DFT results

| Formula | Symmetry | System | Functional | Remark | Computed band gap [eV] | lab value |
|---|---|---|---|---|---|---|
| Cd(NH₃)₂F₂ | C2/m | - | HSE06 hybrid DFT | - | 5.30 | - |
| Sc₂WC₂ | C2/c | - | HSE06 hybrid DFT | - | 0.00 | - |
| GdMg₁₁Si₁₂O₃₆ | Pmm2 | - | HSE06 hybrid DFT | - | 1.24 | - |
| Ca2ZrO2Se2 | I4/mmm | - | mBJ | - | 2.59 | - |
| PbHfO₃ | Ima2 | - | DFT-LDA | - | 1.76 | PbHfO3 (perovskite, Pbam): band gap = 3.4 eV (optical measurement) |
| YSc₂Al₂N₅ | C2/m | ε_biax = +1% in the (001) plane, all other strains zero | r2SCAN meta-GGA | - | 1.21 | - |
| Au₂AgNiIn₂ | P4̄m2 | - | r2SCAN meta-GGA | - | 0.00 | - |
| Y₂PdGe | P2₁/m | - | r2SCAN meta-GGA | - | 0.00 | - |
| InGaAl₂N₄ | I4̄ | biaxial ε∥ = +3%, (001) plane | DD-r2SCANH | - | 3.50 | - |
| Ba₂Zn₄GeSi₃ | P4̄m2 | - | r2SCAN meta-GGA | - | 0.00 | - |
| karelianite (V₂O₃) | - | - | HSE12s | doubtful | 2.18 | V2O3 (monoclinic, antiferromagnetic insulator, C2/c): band gap = 0.75 eV (single crystal, optical conductivity) |
| CdGaSbS | R3m | - | HSE06+D3 | - | 0.97 | - |
| NaCaGeBr₅ | C2/c | - | HSE06 hybrid DFT | - | 4.03 | - |
| Zn₂CdHgTeSe₃ | Cm | - | HSE06 hybrid DFT | - | 1.22 | - |
| Na₃Ce₂ThSe₆ | C2/m | - | HSE06 hybrid DFT | - | 0.00 | - |
| BeOsSi(110) | I4mm | thickness t = 10.5 Å | r2SCAN meta-GGA | - | 0.00 | - |